First-principles data

r²SCAN run on Mg3Cu2Ga4 (C2/m) finished: reflectance (λ = 450 nm) = 71 %, reflectance (λ = 550 nm) = 68 %, reflectance (λ = 633 nm) = 64 %, reflectance (λ = 650 nm) = 64 %
r²SCAN run on intermetallic Pd3PtAu4 (I4/mmm) finished: rigidity modulus = 41.9 GPa, elastic modulus (E) = 117 GPa, ν = 0.39, mass per unit volume = 16.7 g/cm³, bulk modulus (K) = 179 GPa, universal anisotropy factor AU = 1.0
r²SCAN run on magnesium nickel germanide Mg2Ni2Ge3 (C2/m) finished: Ni 3d orbital occupancy per atom = 9.0, occupied Ni 3d band centre relative to EF = -2.51 eV, Ge 4s orbital occupancy per atom = 1.5, occupied Ge 4s band centre relative to EF = -9.24 eV, Ge 4p orbital occupancy per atom = 3.2, occupied Ge 4p band centre relative to EF = -4.23 eV
r²SCAN with HSE06 band edges run on α-dibismuth trimolybdenum dodecaoxide, Bi(i), at the chemical potential limit most favorable to the defect (remark: further charges may be stable) finished: defect formation energy at mid-gap = -0.81 eV
r²SCAN run on nickel cobalt silicide NiCo3Si8 (Cmmm), biaxial ε∥ = -1.6%, (001) plane finished: a = 7.413 angstrom, b lattice parameter = 10.48 angstrom, lattice parameter c = 3.808 angstrom, mass per unit volume = 5.168 g/cm³, average distance from each atom to its closest neighbor = 2.272 angstrom, shortest Co–X distance (X in the first shell) = 2.265 angstrom
r²SCAN run on lanthanum indium nitride La6In2N (Fm-3m) finished: elastic constant C11 = 79.5 GPa, elastic constant C12 = 23.4 GPa, elastic constant C44 = 29.8 GPa
r²SCAN run on barium tantalum oxide BaTaO3 (Pm-3m) finished: ρλ product = 15.1 10⁻¹⁶ Ω m², best-axis ρλ product = 15.1 10⁻¹⁶ Ω m², ρλ along the worst axis = 15.1 10⁻¹⁶ Ω m², charge-current spin polarization Pj (majority spin positive) = 0.00 %
r²SCAN+D3(BJ)-ATM run on cinnabar-type mercuric selenide (P3_221), biaxial ε∥ = +1.5%, (11-20) plane finished: volume per atom = 27.3 Å³/atom [experimental value: unstrained HgSe (F-43m): volume 27.98 Å³/atom (diffraction)]